Calculated properties

Compound & Symmetry & Case & Theory & Remark & Result & experiment \\
\hline
amorphous (La$_2$O$_3$)$_{0.515}$(HfO$_2$)$_{0.364}$(SiO$_2$)$_{0.121}$ & - & - & r²SCAN+rVV10 & a learned potential made the glass & gravimetric density 6.643 g/cm3; elastic modulus (E) 89.022 GPa; average cation coordination 6.341; mean bond length 2.346 angstrom; energy of formation -3.691 eV/atom & - \\
rocksalt ThP & - & - & DFT (PBEsol) & - & mean atomic volume 24.4 A^3/atom & volume 24.62 Å³/atom (diffraction) \\
(101)-oriented Cu$_2$SnTe$_3$ surface & Cc, No. 9 & - & r²SCAN+rVV10 & - & surface energy γ 0.43 J m⁻² & - \\
AlCr2VO6 & R3 & at 600 K & r²SCAN+U & - & single-grain lattice thermal conductivity κ$_l$ (a axis, 100 nm grain) 7.6 W m⁻¹ K⁻¹; κ$_L$ along b in a single 100 nm grain 7.6 W m⁻¹ K⁻¹; κ$_L$ along c in a single 100 nm grain 8.1 W m⁻¹ K⁻¹ & - \\
CaPd4Sn2 & I4/mcm & - & DFT (PBEsol) & - & near-Fermi-level density of states (DOS, window half-width ≈ 0.4 eV) 0.402 states/eV per atom; G$_H$ 24.58 GPa; Hill-averaged Young's modulus 69.04 GPa; single-crystal elastic constant C11 147.3 GPa; single-crystal elastic constant C12 96.46 GPa; single-crystal elastic constant C13 108.3 GPa & - \\
NbNi4Rh & F-43m & (111) surface, ending in Nb over Ni & DFT (r2SCAN) & - & electron work function 4.14 eV & - \\
wolframite-type MnWO4 & - & - & r²SCAN+U & - & specific heat (300 K) 0.375 J/g·K & - \\
CaSnPbTe$_3$ & Imm2, No. 44 & - & DFT (r2SCAN) & - & CBM effective mass 0.14 mₑ & - \\
Ba$_3$Mn$_2$O$_8$ & R$\bar{3}$m, No. 166 & neutral vacancy on the Ba sublattice (VBa), Wyckoff position 6c at (0, 0, 0.21), Ba-rich limit & r²SCAN+U & - & formation energy 7.95 eV & - \\
Sc$_4$Bi$_3$Se & Cmmm, No. 65 & - & r²SCAN+rVV10 & - & single-crystal elastic constant C11 123 GPa; single-crystal elastic constant C12 24.1 GPa; single-crystal elastic constant C13 63.0 GPa; single-crystal elastic constant C22 162 GPa; single-crystal elastic constant C23 25.1 GPa; single-crystal elastic constant C33 120 GPa & - \\
CdGaSbSe & R3m & - & r²SCAN+rVV10 & - & energy above the convex hull 13 meV atom⁻¹; cohesive energy E$_c$ 2.92 eV/atom; volumetric mass density 5.59 g/cm3; formation energy E$_f$ calculated with spin–orbit coupling (SOC) -0.452 eV/atom & - \\
BaSrCu4 & Immm & - & DFT (r2SCAN) & - & σ$_{abs}$/V for a small spherical nanoparticle in water at λ = 400–700 nm 23 μm²/μm³; σ$_{abs}$/V for a small spherical nanoparticle in water at λ = 700–1350 nm 8.1 μm²/μm³ & - \\
Hf$_5$Ni$_2$Ir & I4/mcm, No. 140 & - & DFT (r2SCAN) & - & ε$_2$ at 0.5 eV excluding the intraband (Drude) term 81; ε$_2$ at 0.75 eV excluding the intraband (Drude) term 56; ε$_2$ at 1 eV excluding the intraband (Drude) term 45; ε$_2$ at 1.25 eV excluding the intraband (Drude) term 41; ε$_2$ at 1.5 eV excluding the intraband (Drude) term 29; ε$_2$ at 2 eV excluding the intraband (Drude) term 21 & - \\
α-GaN & - & - & MS2 & - & shear modulus (isotropic average) 107 GPa; aggregate Young's modulus 270 GPa; isotropic transverse contraction ratio 0.266; single-crystal elastic constant C11 349 GPa; single-crystal elastic constant C12 132 GPa; single-crystal elastic constant C13 97.1 GPa & shear modulus 123 GPa (isotropic average of measured elastic constants), Young's modulus 308 GPa (single crystal), Poisson's ratio 0.18 (single crystal, 298 K), C11 373 GPa (wurtzite, single crystal, GaN substrate), C12 145 GPa (298 K), C13 106 GPa (wurtzite) \\
CaRh$_3$InGe & P$\bar{6}$m2, No. 187 & - & PET-MAD-S 1.6 (machine-learned potential) & - & G$_H$ 51.30 GPa; Hill-averaged Young's modulus 135.0 GPa; single-crystal elastic constant C11 161.4 GPa; single-crystal elastic constant C12 72.68 GPa; single-crystal elastic constant C13 106.3 GPa; single-crystal elastic constant C33 258.1 GPa & - \\
Y$_2$In$_3$ & Fdd2, No. 43 & - & r²SCAN with the coupling to phonons & - & γ (r2SCAN, with SOC correction if any) 11.75 mJ/(mol K²) & - \\
Sc2RuPdC & P4/mmm & - & DFT (r2SCAN) & - & plasma energy ħω_p 5.47 eV; v$_F$,rms 6.20 ×10⁵ m/s; bulk resistivity × electron mean free path 10.6 ×10⁻¹⁶ Ω m²; ω$_p$,min 4.54 eV; ω$_p$,max 6.96 eV; resistivity × MFP along the best axis 6.24 ×10⁻¹⁶ Ω m² & - \\
cubic Y$_2$O$_3$ & Ia$\bar{3}$, No. 206 & Ge-on-Y substitution paired with a Ge-on-Y substitution (GeY–GeY) & hybrid DFT (HSE06) & shallow levels aren't counted & highest stable q 2 e & - \\
TiCuGa & Cmcm, No. 63 & - & DFT (r2SCAN) & - & interband ε$_2$ averaged over 800–2500 nm 30 & - \\
cubic BP(110)/orthorhombic RuP$_2$(010) & - & - & r²SCAN+rVV10 with HSE06 band edges & - & ΔE$_v$ (film relative to the substrate) 0.32 eV; ΔE$_c$ (film relative to the substrate) 1.22 eV & - \\
BaCuInF$_7$ & C2/c, No. 15 & - & DFT (r2SCAN) & - & single-crystal elastic constant C44 26.0 GPa; single-crystal elastic constant C55 27.9 GPa; single-crystal elastic constant C66 31.1 GPa; single-crystal elastic constant C15 -8.8 GPa; single-crystal elastic constant C25 -6.5 GPa; single-crystal elastic constant C35 -11.4 GPa & - \\
KSeCN & P2$_1$/c, No. 14 & - & r²SCAN+SOC & - & magnitude of the valence-band spin splitting 0.00 meV; valence-band spin-splitting coefficient α 0.00 eV Å; conduction-band spin splitting 0.00 meV; linear spin-splitting coefficient of the conduction band 0.00 eV Å & - \\
K2AcUSe4 & P2/m & - & r²SCAN+rVV10 & - & depth of the other spin channel's band edge below the valence band maximum 2.37 eV; fully spin-polarised energy range at the bottom of the conduction band 0.29 eV & - \\
K$_2$LiTi$_5$O$_{12}$ & P1, No. 1 & start: HSE06 & DFT (HSE06) & - & HSE06 band gap before the G0W0 quasiparticle correction 2.22 eV & - \\